Fr2NaTbI6 in Fm-3m by r²SCAN+rVV10 shifted to the HSE06 gap (remark: 4f levels left out) => refractive index at long wavelengths 1.92, electronic permittivity 3.67, refractive index at 589 nm 1.98, Abbe number 20, onset of direct absorption at 1 per μm 4.36 eV, calculated onset above band gap 0.18 eV
Pd2SnSb in Pmma, 119Sn Mössbauer spectrum by r²SCAN => isomer shift against CaSnO3 or SnO2 (Sn) 2.02 mm/s, quadrupole splitting (Sn) -0.39 mm/s, field gradient Vzz (Sn) 4.73 ×10²¹ V/m², field gradient's asymmetry (Sn) 0.06
HfTaTe4 in C2/m by r²SCAN+rVV10 => elastic constant (C11) 39.7 GPa, elastic constant (C12) 17.2 GPa, elastic constant (C13) 15.9 GPa, elastic constant (C22) 93.9 GPa, elastic constant (C23) 12.0 GPa, elastic constant (C33) 82.3 GPa
SrCa(O2)2 in C2 by HSE06 => electronic permittivity 2.94, refractive index 1.71, birefringence 0.146, reflectance below the gap 0.069, electronic polarisability 7.79 Å³ per formula unit
rhodochrosite (MnCO3) by r²SCAN+U => formation energy -1.85 eV/atom; vs experimental value: formation enthalpy -894.1 kJ/mol, or -1.853 eV/atom (298 K)
Cr3NiGe4 in R3, double counting: fixed, bands: r2scan, kelvin: 600 by r²SCAN+DMFT at 600 K with a fixed double counting, paramagnetic => paramagnet's gap by DMFT 0.0 eV, paramagnet's largest lasting local moment along one axis by DMFT 1.17 μB, largest instantaneous local moment along one axis by DMFT 2.34 μB
delafossite AgGaO2 in R-3m, -3% uniaxial strain along [1-100] by r²SCAN => volume 11.8 Å³/atom; vs experimental value: unstrained AgGaO2 (Pna21): volume 13.59 Å³/atom (293 K, diffraction)
Ba2Hg3Pd7O14 in C2/m by r²SCAN => interband ε2 (3 eV) 8.9, interband ε2 (5 eV) 5.8